Calculated properties

crystal	symmetry	theory	result	experimental value
V₂O(PO₄)	I4₁/amd, tetragonal	r²SCAN	saturation magnetisation μ_0M_s 0.65 T; spin polarization at the Fermi level 100 %	VP0.5O2.5 (alloy, C2/c): saturation moment per atom = 0.0775 μB (2 K, magnetisation)
La₄Sn₂Sb	I4̄2d, tetragonal	r²SCAN	saturation magnetisation μ_0M_s 0.035 T; spin polarization at the Fermi level 29 %	-
CuMg31O32	P4/mmm	r2SCAN+U	saturation magnetisation μ_0M_s 0.020 T	-
Mg₂Ni₆B	Fm3̄m, cubic	r²SCAN	saturation magnetisation μ_0M_s 0.066 T; spin polarization at the Fermi level -77 %	-
TlFeCrF6	Cc	r2SCAN+U	saturation magnetisation μ_0M_s 0.54 T	-
La₆Mg₃Zn	P2₁/m, monoclinic	r²SCAN	saturation magnetisation μ_0M_s 0.015 T; spin polarization at the Fermi level 1 %	-
TiWNi₁₄	P4/mmm, tetragonal	r²SCAN	saturation magnetisation μ_0M_s 0.31 T; spin polarization at the Fermi level -84 %	-
C₁₈H₁₄MnN₈O₄	P1̄, triclinic	r2SCAN+rVV10	saturation magnetisation μ_0M_s 0.11 T	-